First-principles data

optB88-vdW gives the point defect Au_Cu in Cu4 Rb1 Se3 [P4/mmm, No. 123] (1 of 16 replaced) a density of states within about 0.4 eV of the Fermi energy of 0.490 states/eV per atom.
HSE03 gives MgV2O4 [Imma] a density of states within about 0.4 eV of the Fermi energy of 0.000 states/eV per atom and a largest atomic spin magnetic moment of 1.688 μ_B. In experiments on MgV2O4 (tetragonally distorted spinel, I-4m2), the ordered moment is 0.47 μB (for V, neutron diffraction).
HSE12s predicts that ZrNbSe3Te [Pm] has a density of states within about 0.4 eV of the Fermi energy of 0.422 states/eV per atom.
optB88-vdW predicts that Ni3 Pd3 Sn2 [Pmm2, No. 25] (1:1 superlattice) has a density of states within about 0.4 eV of the Fermi energy of 0.722 states/eV per atom.
DFT (LDA) gives S5 Ta1 W1 [C2/c, No. 15] a density of states within about 0.4 eV of the Fermi energy of 0.551 states/eV per atom.
r2SCAN+SOC predicts that La1 Sc6 Y1 [P-6m2, No. 187] has a density of states within about 0.4 eV of the Fermi energy of 1.605 states/eV per atom.
r2SCAN+SOC gives the neutral point defect V_Mo in Mo1 Nb2 Ta1 W2 [Amm2, No. 38] (24-site supercell) a density of states within about 0.4 eV of the Fermi energy of 0.792 states/eV per atom.
DFT-r2SCAN predicts that TiRu6Ge6 [P6/mmm] has a density of states within about 0.4 eV of the Fermi energy of 0.671 states/eV per atom, a near-EF spin polarization of -20.90 % and a largest atomic spin magnetic moment of 0.723 μ_B.
optPBE-vdW predicts that a neutral Al-on-Y antisite (next to 16 Al) in Y2CuAl7 [P4mm] (30-atom cell) has a density of states within about 0.4 eV of the Fermi energy of 0.355 states/eV per atom.
vdW-DF3-opt1 predicts that NbSeS [R3m] (4 + 4 superlattice) has a density of states within about 0.4 eV of the Fermi energy of 0.730 states/eV per atom.
optB88-vdW predicts that a sheet of V2Te3 has a density of states within about 0.4 eV of the Fermi energy of 0.669 states/eV per atom.
r2SCAN+SOC predicts that Ga3 Sr1 Zn1 [Fmm2, No. 42] has a density of states within about 0.4 eV of the Fermi energy of 0.303 states/eV per atom.
BLYP predicts that C1 Sn1 Ta1 Zr1 [P3m1, No. 156] (P3m1 atomic arrangement with 33% mixed pairs) has a density of states within about 0.4 eV of the Fermi energy of 0.497 states/eV per atom.
vdW-DF-C09 predicts that ordered SnReSe2.5Te1.5 [P3m1, No. 156] (at 4 GPa) (remark: doubtful: the average over energy may be far from the value at the Fermi level itself, and can even change the other way) has a density of states within about 0.4 eV of the Fermi energy of 0.582 states/eV per atom.
MS-B86bl predicts that the neutral point defect V_Te (3-fold site) in Bi2 In1 Te4 [R-3m, No. 166] (28-site supercell) has a density of states within about 0.4 eV of the Fermi energy of 0.330 states/eV per atom.
r2SCAN+rVV10 gives the point defect Fe_Pt in Au1 Cu1 In1 Pt1 [I-4m2, No. 119] (1 of 8 replaced) a density of states within about 0.4 eV of the Fermi energy of 0.332 states/eV per atom, a near-EF spin polarization of -7.49 % and a largest atomic spin magnetic moment of 2.972 μ_B.